DFT results

1. trigonal Al₂PSb (P3m1), external pressure of 1 GPa: GGA-PBEsol V/N 24.1 Å3/atom
2. jalpaite Ag₃CuS₂: GGA-PBE formation enthalpy -0.05 eV per atom
3. tetragonal BaWS₄ (I4₁/a): r²SCAN me* 1.08 m_e
4. rhombohedral NaNCO (R3m), external pressure of 7.5 GPa: GGA-PBEsol softest optical mode frequency at q = 0 (negative if unstable) 165.0 1/cm
5. triclinic Zn₃Sb₂(NH₃)₁₂S₈·2NH₃ (P-1): r2SCAN+rVV10 shear modulus G 5.8 GPa, Young's modulus of elasticity 15.4 GPa, transverse contraction ratio 0.33, crystallographic density Dx 2.07 g/cm^3, modulus of hydrostatic compression 13.7 GPa, universal elastic anisotropy index 1.2
6. monoclinic La₉Gd₃OCl₃₄ (Pm): r2SCAN+U, at the ground state's structure estimated energy of the trivalent cerium 5d state below the bottom of the conduction band 0.96 eV
7. AlB2-type CrB₂: SevenNet-l3i5 (machine-learned potential) V/N 7.7 Å3/atom; vs measured: volume = 7.82 Å³/atom (diffraction)
8. RbMoO2F3 (Imma): HSE computed Eg 5.15 eV
9. orthorhombic La₃Pd (Cmcm), (110)-oriented surface, 3.7-Å-thick slab: GGA-PBEsol computed Eg 0.00 eV
10. tetragonal TaCo₂Cu (P4/mmm): r²SCAN unit cell dimension a 3.799 angstrom, unit-cell edge length c 3.339 angstrom, crystallographic density Dx 12.49 g/cm^3, mean nearest-neighbour distance 2.529 angstrom
11. skippenite (Bi₂TeSe₂): r2SCAN+rVV10 (remark: without LO-TO splitting) top zone-centre optical mode 171 1/cm; vs measured: highest zone-centre phonon = 159 cm⁻¹ (rhombohedral tetradymite-type, 300 K, polarised micro-Raman)
12. hafnon (HfSiO₄), oxygen vacancy neighboring an oxygen vacancy (VO–VO): HSE metastable (+4/+3) charge transition level above the VBM 4.35 eV, metastable (+4/+3) charge transition level below the CBM 2.89 eV, metastable (+3/+2) charge transition level above the VBM 2.27 eV, metastable (+3/+2) charge transition level below the CBM 4.97 eV, metastable (0/-1) charge transition level above the VBM 6.17 eV, metastable (0/-1) charge transition level below the CBM 1.07 eV
13. PrPt₂(110) [Fd-3m]/LaAsTe(001) [Pnma]: r2SCAN+rVV10 with HSE06 band edges (remark: this method failed a lab check: a barrier's change between two metals on one substrate; 4f levels left out) n-type Schottky barrier height -0.03 eV, p-type Schottky barrier height 0.48 eV
14. hexagonal YCuPb (P6₃/mmc): HSE formation enthalpy -0.52 eV per atom
15. rhombohedral Zr₂CS (R3m): r²SCAN plasma frequency 1.36 eV, rms band velocity at the Fermi level 3.70 ×10⁵ m/s, ρλ 105 ×10⁻¹⁶ Ω m², lowest free-carrier plasma energy 1.03 eV, maximum plasma energy ħω_p 1.49 eV, figure of merit ρλ along the optimal transport axis 88.4 ×10⁻¹⁶ Ω m²
16. LiSc4Ge4 (Pnma): r²SCAN V/N 18.9 Å3/atom
17. ScHf₅C₆, film, in (010) orientation,, film thickness ~10 Å, {110}-oriented with respect to the parent cubic axes, Zr in place of the outermost Hf: GGA-PBEsol density of states N(E) averaged over approximately EF ± 0.2 eV 0.360 states/eV per atom
18. tetragonal AgBO₂ (I-42d): r²SCAN conduction-band effective mass parallel to the ab plane 0.46 m_e, electron effective mass along [001] 0.56 m_e
19. tetragonal Ca₅Sb₃F (I4/mcm), absolute temperature 300 K: r2SCAN+rVV10 median MFP of heat-carrying phonons 11 nm, v_median of heat-carrying phonons 2.2 km s⁻¹, median lifetime of heat-carrying phonons 4.7 ps
20. tetragonal Co₃Ru (I4/mmm): r²SCAN formation enthalpy 0.14 eV per atom
21. hexagonal Hf₃Fe₂Zn₃ (P-62m): r²SCAN electric field gradient Vzz at Zn 4.66 ×10²¹ V/m², η of the EFG at Zn 0.86, absolute value of the nuclear quadrupole coupling constant of zinc 13.7 MHz, highest nuclear quadrupole resonance frequency of zinc 3.72 MHz
22. Cs2S2O6 (P63mc): r²SCAN magnetic moment 0.00 Bohr magnetons per atom
23. CdAlSiAs3 (Cm): r2SCAN+rVV10 crystallographic density Dx 4.64 g/cm^3, energy above the convex hull of competing phases 32 meV atom⁻¹, energy of cohesion 3.48 eV per atom
24. orthorhombic LiGaSe₂, (100)-oriented surface: r2SCAN+rVV10 E_surf 0.54 J/m²